{"compound": "monoclinic NiTiP2O8", "space_group": "P21/m", "method": "r²SCAN+U and HSE06", "electronic permittivity": 3.41, "ionic permittivity": 5.59, "refractive index": 1.85, "birefringence": 0.050, "reflectance below the gap": 0.088, "electronic polarisability [Å³ per formula unit]": 14.6}
{"compound": "cubic MgBa3O", "space_group": "Pm-3m", "system": "(001) biaxial strain, ε = -2%", "method": "SevenNet-0 (machine-learned potential)", "lowest optical phonon at the zone centre (negative if imaginary) [cm⁻¹]": 49.10}
{"compound": "Zr4Al11Ge", "space_group": "Pmmm", "method": "r²SCAN", "plasma energy [eV]": 4.3, "root mean square Fermi speed [×10⁶ m/s]": 0.64, "coupling weighted logarithmic mean phonon energy [meV]": 23, "coupling weighted root mean square phonon energy [meV]": 27, "lambda times mean square phonon energy [meV²]": 210, "phonon energy below which half of lambda lies [meV]": 23}
{"compound": "monoclinic Na2Zn3Se4O12", "space_group": "C2/c", "experimental value": "volume = 14.16 Å³/atom (293 K, diffraction)", "method": "vdW-DF3-opt2", "volume [Å³/atom]": 14}